Computed values

Compound	Space group	Method	Remark	Result	observed
ZrAl3(001)/c-BN(100) junction	-	r2SCAN+rVV10	this method failed a lab check: work of separation	interfacial work of separation 3.31 J/m^2	-
cubic CdS(110)/cubic SrZrO3(110) heterointerface	-	r2SCAN+rVV10 with HSE06 band edges	-	valence-band edge of the film above that of the substrate 1.53 eV; conduction-band edge of the film above that of the substrate -1.21 eV	-
cubic CrRhZnGa	F-43m	r2SCAN	-	magnetic moment 0.83 Bohr magnetons per atom	-
Pd6Ag2S	Fm-3m	HSE06	-	calculated bandgap 0.00 eV	-
orthorhombic Y4Ga3Si	Pmm2	r2SCAN	-	Y 4d partial density of states at the Fermi level per eV per Y atom 0.72; Ga 4s partial density of states at the Fermi level per eV per Ga atom 0.008; Ga 4p partial density of states at the Fermi level per eV per Ga atom 0.24; Si 3p partial density of states at the Fermi level per eV per Si atom 0.12	-
cubic potassium trifluoroargentate(II)	Pm-3m	r2SCAN	-	volume 16.1 Å³/atom	KAgF3 (Cmmm): volume = 16.10 Å³/atom (diffraction)
monoclinic Tl2GdP2S7	C2/m	r2SCAN+rVV10	-	on-site magnetic moment m_Gd 6.98 μ_B	-
tetragonal Au6ZnBi	P4/mmm	r2SCAN	-	Au 5d partial density of states at the Fermi level per eV per Au atom 0.10; Zn 3d partial density of states at the Fermi level per eV per Zn atom 0.007; Bi 6s partial density of states at the Fermi level per eV per Bi atom 0.036; Bi 6p partial density of states at the Fermi level per eV per Bi atom 0.77	-
tetragonal Ba5Sb3H	I4/mcm	derived from diffusion Monte Carlo on cohesion (with LDA's fixed nodes) and from the RPA on formation and cohesion (on r2SCAN's orbitals)	-	RPA underbinding in the cohesive energy -0.01 eV per atom	-
Hf3RhZn2	P4/mmm	r2SCAN	-	shortest Hf–Rh bond length 2.81 Å; shortest Hf–Zn bond length 2.84 Å	-
triclinic C21H18O	P-1	r2SCAN+rVV10	-	principal component of the electric field gradient at the oxygen site -18.0 ×10²¹ V/m²; EFG asymmetry parameter η at the O site 0.29; absolute value of the nuclear quadrupole coupling constant of oxygen 11.1 MHz; maximum oxygen nuclear quadrupole resonance (NQR) frequency 3.29 MHz	-
orthorhombic C12H12N2O7	P2_12_12	r2SCAN+rVV10	-	volume 9.1 Å³/atom	volume = 9.60 Å³/atom (296 K, diffraction)
Na3AuO2	Ibam	r2SCAN	-	m*h,∥c 0.19 m0; hole eff. mass (a direction) 2.1 m0; hole mass along the b-axis 5.2 m0	-
LaOF(001)/TaC(100) junction	-	r2SCAN+rVV10	this method missed its lab check	bulk static εzz of the film material (z along the film normal) 10.7; bulk ε∞,zz of the film material (z along the film normal) 3.15	-
cubic aluminum	P4_132	r2SCAN	-	real part ε1 of the complex permittivity for 633 nm light -59; Im(ε) at 633 nm 17	-
orthorhombic Mn3Co2RhAs3	Amm2	r2SCAN	-	rigidity modulus 63.9 GPa; Young's modulus 162 GPa; Poisson's ratio 0.27; ρ_calc 8.14 g/cm^3; bulk modulus B 116 GPa; Ranganathan–Ostoja-Starzewski anisotropy index 0.04	-